1. TiTaMo2 (space group Cmcm): DFT (r2SCAN) lattice parameter along the a axis 6.371 angstrom, unit-cell edge length b 8.979 angstrom, c 4.532 angstrom, crystal density 10.78 g/cm3, mean nearest-neighbor separation 2.742 angstrom, shortest interatomic contact 2.742 angstrom
2. Na2AgCl3 (space group #12): DFT-PBEsol lattice parameter along the a axis 6.801 angstrom, unit-cell edge length b 11.65 angstrom, c 3.949 angstrom, crystal density 3.390 g/cm3, mean nearest-neighbor separation 2.748 angstrom, avg. distance from Cl to its 6 NNs 2.770 angstrom
3. SrIr2Si2 (space group #139): DFT (r2SCAN) lattice parameter along the a axis 4.129 angstrom, c 10.47 angstrom, crystal density 9.829 g/cm3, mean nearest-neighbor separation 2.565 angstrom, shortest interatomic contact 2.396 angstrom
4. C4H4N2O3 (space group #2), 3 GPa: HSE06+D3 lattice parameter along the a axis 4.391 angstrom, unit-cell edge length b 6.871 angstrom, c 6.924 angstrom, crystal density 2.051 g/cm3, mean nearest-neighbor separation 1.121 angstrom, shortest bond length from N to its first coordination sphere 1.034 angstrom [measured: C4H4N2O3 (P-1): a = 4.62, b = 7.049, c = 7.345 Å (single crystal, 150 K, single-crystal X-ray diffraction, on the paper's own axes)]
5. C9H3BCl4F2N2 (space group #2), 1.5 GPa: r2SCAN+D3(BJ) lattice parameter along the a axis 7.575 angstrom, unit-cell edge length b 7.481 angstrom, c 10.95 angstrom, crystal density 2.119 g/cm3, mean nearest-neighbor separation 1.348 angstrom, shortest bond length from N to its first coordination sphere 1.337 angstrom [measured: C9H3BCl4F2N2 (P-1): a = 7.629, b = 8.181, c = 11.203 Å (single crystal, 90 K, single-crystal X-ray diffraction, on the paper's own axes)]
6. spinel CdFe2O4 (space group Fd-3m): revPBE lattice parameter along the a axis 8.852 angstrom [measured: a = 8.69 Å (cF56)]
7. CrCl6 (space group #162): r2SCAN+D3(BJ) (remark: doubtful) lattice parameter along the a axis 5.924 angstrom
8. MnZn2WO6 (space group P1), spins parallel: DFT-PBEsol lattice parameter along the a axis 5.195 angstrom, unit-cell edge length b 5.195 angstrom, c 5.522 angstrom, crystal density 7.134 g/cm3, mean nearest-neighbor separation 1.926 angstrom
9. K2Au4AsP (space group C2), I-4 order: DFT-PBEsol lattice parameter along the a axis 8.035 angstrom, unit-cell edge length b 15.35 angstrom, c 5.685 angstrom, crystal density 6.505 g/cm3, mean nearest-neighbor separation 2.668 angstrom
10. SiSSe (space group #12), 2 GPa: HSE06+D3 lattice parameter along the a axis 11.02 angstrom, unit-cell edge length b 5.619 angstrom, c 5.358 angstrom, crystal density 3.182 g/cm3, mean nearest-neighbor separation 2.168 angstrom, shortest bond length from Si to its first coordination sphere 2.121 angstrom [measured: SiSSe (phase not stated) at ambient pressure: density = 2.63 g/cm³ (orthorhombic, shock-synthesised)]
11. ScVO4 (space group C2/c), In substituting for V, 1 in 4: hybrid DFT (HSE06) lattice parameter along the a axis 5.026 angstrom, c 10.52 angstrom, average distance from the dopant site to its 4 nearest neighbors 2.083 angstrom, relative variation of the volume per atom 6.528 %
12. Re2Al (space group #139): RPBE lattice parameter along the a axis 3.010 angstrom, c 9.703 angstrom [measured: a = 2.98, c = 9.58 Å (powder)]
13. tetragonal tungstia (space group #130), Hf dopant on a W site (Hf_W), on 1 of 8 sublattice sites: DFT-PBEsol lattice parameter along the a axis 5.404 angstrom, c 7.801 angstrom, average distance from the dopant site to its 6 nearest neighbors 2.030 angstrom, relative variation of the volume per atom 2.147 %
14. FeAg2ZnO4 (space group #10): DFT (r2SCAN) lattice parameter along the a axis 5.204 angstrom, unit-cell edge length b 3.028 angstrom, c 6.483 angstrom
15. KMgBiF6 (space group #149), 3 GPa: hybrid DFT (HSE06) lattice parameter along the a axis 5.753 angstrom, c 5.085 angstrom, crystal density 4.403 g/cm3, mean nearest-neighbor separation 2.086 angstrom, average F-site bond length (3 nearest neighbors) 2.279 angstrom
16. CsGaP (space group #71), Ge dopant on a P site (Ge_P), on 1 of 10 sublattice sites: DFT (r2SCAN) lattice parameter along the a axis 3.890 angstrom, unit-cell edge length b 9.576 angstrom, c 10.78 angstrom, average distance from the dopant site to its 2 nearest neighbors 2.365 angstrom, relative variation of the volume per atom 1.045 %
17. thortveitite-type indium digermanate (space group #12), Fe dopant on an In site (Fe_In), on 1 of 8 sublattice sites: DFT (r2SCAN) lattice parameter along the a axis 6.629 angstrom, unit-cell edge length b 8.774 angstrom, c 4.927 angstrom, average distance from the dopant site to its 6 nearest neighbors 2.050 angstrom, relative variation of the volume per atom -1.905 %
18. Cu2AlS3 (space group #9), Ga dopant on an Al site (Ga_Al), on 1 of 6 sublattice sites: DFT (r2SCAN) lattice parameter along the a axis 6.456 angstrom, unit-cell edge length b 11.17 angstrom, c 6.402 angstrom, average distance from the dopant site to its 4 nearest neighbors 2.292 angstrom, relative variation of the volume per atom 0.080 %
19. tantalum diphosphide (space group #2): DFT (r2SCAN) lattice parameter along the a axis 3.293 angstrom, unit-cell edge length b 4.726 angstrom, c 6.802 angstrom, crystal density 8.434 g/cm3, mean nearest-neighbor separation 2.455 angstrom, average nearest-neighbor distance for phosphorus atoms 2.397 angstrom [measured: TaP2 (C2/m): density = 8.521 g/cm³ (X-ray)]
20. CsMgSbBr6 (space group P312), at 1.5 GPa: DFT (r2SCAN) (remark: doubtful: two programs disagree under PBEsol) lattice parameter along the a axis 7.090 angstrom, c 7.450 angstrom
21. CrP4 (space group C2/c): rev-vdW-DF2 lattice parameter along the a axis 5.195 angstrom, unit-cell edge length b 10.731 angstrom, c 5.698 angstrom, beta 110.33 ° [measured: a = 5.192, b = 10.761, c = 5.77 Å (powder X-ray diffraction, on the paper's own axes)]
22. Zn2HgTe3 (space group I212121): DFT (r2SCAN) lattice parameter along the a axis 4.448 angstrom, unit-cell edge length b 7.528 angstrom, c 19.87 angstrom, crystal density 7.130 g/cm3, mean nearest-neighbor separation 2.721 angstrom
23. Sn3GeSe8 (space group P2/m): rVV10 lattice parameter along the a axis 6.736 angstrom, unit-cell edge length b 3.892 angstrom, c 11.93 angstrom, crystal density 5.628 g/cm3, mean nearest-neighbor separation 2.733 angstrom, β (conventional cell) 90.13 °
24. ZnAs2Te (space group #160), under biaxial strain of -0.5% in the (0001) plane: HSE06+D3 lattice parameter along the a axis 3.968 angstrom, c 21.52 angstrom, crystal density 5.820 g/cm3, mean nearest-neighbor separation 2.519 angstrom, shortest bond length from As to its first coordination sphere 2.457 angstrom, first-shell As bond distance (max.) 2.574 angstrom